LuMn4Si2 (P4_2/mnm); DFT-r2SCAN; formation energy: -0.45 eV per atom
HgNO3 (P2_1/c); r2SCAN+rVV10; formation energy: -0.38 eV per atom
Lu3Ag2AuO6 (C2/m); DFT-r2SCAN; formation energy: -2.46 eV per atom
LiIrBe2 (Fm-3m); DFT-r2SCAN; formation energy: -0.39 eV per atom
Li3Sc(BO3)2 (P-3); DFT-r2SCAN; formation energy: -2.77 eV per atom
LaRe4As12 (Im-3); DFT-r2SCAN; formation energy: -0.21 eV per atom
Ta3OsB3 (Cmcm); DFT-PBE; formation energy: -0.66 eV per atom
TlLuSe2 (P6_3/mmc); vdW-DF-cx; formation energy: -1.33 eV per atom
YTaO4 (I-4m2); DFT-PBE (remark: doubtful: it includes the strain energy of another functional's geometry); formation energy: -3.20 eV per atom; vs experiment: YTaO4 (M' monoclinic, P2/c): formation enthalpy -2067 kJ/mol (powder, 298 K, oxide melt solution calorimetry with literature oxide enthalpies)
Ca2PdH4 (I4/mmm); DFT-r2SCAN; formation energy: -0.64 eV per atom
CsTaI6 (R-3m); r2SCAN+rVV10; formation energy: -0.79 eV per atom
Pd2Sb (Pnma); DFT-r2SCAN; formation energy: -0.41 eV per atom